First-principles data

With LDA, we obtain for ordered Hf0.5Zr0.5Br1.5Cl1.5 in P31m, no. 157 a mean atomic volume of 25.9 Å3/atom.

As measured, GeO2 (P42/mnm) has a volume of 9.23 Å³/atom (diffraction). With PBEsol, we obtain for rutile GeO2 in P42/mnm a mean atomic volume of 9.4 Å3/atom.

Calculations on LuHgSeI in Cmcm, no. 63 with r2SCAN+D4 yield an electron effective mass for density of states calculations of 1.12 m_0, a smallest vertical gap to the next band up among states near the conduction band edge of 0.07 eV, a smallest principal value of the conduction-band effective mass tensor of 0.29 m_0, an interband spacing to the next-higher band at the electron band edge of 0.08 eV, a hole DOS mass of 1.54 m_0 and a minimum VB1–VB2 splitting over states near the VBM of 0.16 eV.

With PBEsol, we obtain for zinc-blende GaSb in F-43m, no. 216 (+1% biaxial strain parallel to (001)) a wavenumber of the lowest-lying optical phonon at the Brillouin zone centre (negative if imaginary) of 216.8 cm^-1.

With PBE, we obtain for OsS2 in P4_2/mnm, no. 136 a mean density of states in a window of roughly ±0.2 eV centred on EF of 0.272 states/eV per atom.

With r2SCAN, we obtain for TaW7 in Im-3m, no. 229 a wavenumber of the lowest-lying optical phonon at the Brillouin zone centre (negative if imaginary) of 139.4 cm^-1 and a mean free path le of conduction electrons at room temperature of 24.53 nm.

In experiments on NiSi2 (Fm-3m), the resistivity is 50 μΩ cm (295 K). With r2SCAN, we obtain for CaF2-type NiSi2 a resistivity ρ at 300 K of 11.6 micro-ohm cm.

Calculations on Cs2LiPS4 in C2/c, no. 15 with the Bethe-Salpeter equation (on r2SCAN's bands) yield a BSE binding energy of the lowest singlet exciton of 1.266 eV, an E(first bright exciton) − E(S1) of 1030 meV, a splitting between the lowest singlet and the first non-dark singlet of 911 meV, a total oscillator strength of the lowest bright exciton of 0.09 per nm³, a f_osc (first bright exciton, optimal polarization) of 0.3 per nm³ and a singlet–triplet energy gap ΔEST of 348.3 meV.

With r2SCAN, we obtain for GdTaRu4Si3 in P4/nmm, no. 129 a K0 of 196 GPa.

Calculations on Ba2SnTiO6 in P4/mmm, no. 123 (+1% biaxial strain parallel to (110)) with PBE (remark: doubtful) yield a directionally averaged hole effective mass (harmonic mean) of 1.317 m_0.

Calculations on MgMnVO4 in Imma, no. 74 with r2SCAN yield a theoretical direct band gap of 0.51 eV.

With r2SCAN, we obtain for TlBaBO3 in P-3m1 a magnetization M of 0.00 Bohr magnetons per atom.

Calculations on Li3Co4O8 in R-3m, no. 166 with r2SCAN+U yield a maximum atomic magnetic moment μ_max of 1.01 μB, a μ0M of 0.00 T and an energy by which FM order is favored over the best competing order of -1 meV per magnetic atom.

With r2SCAN+rVV10, we obtain for BaSe in Cmcm, no. 63 a magnetization M of 0.00 Bohr magnetons per atom.

Calculations on HgAsO3 in P-31m, no. 162 with r2SCAN yield an E_f of -1.05 eV/atom.

With r2SCAN, we obtain for Ba3Ge4Te in I4/mcm, no. 140 a magnetization M of 0.00 Bohr magnetons per atom.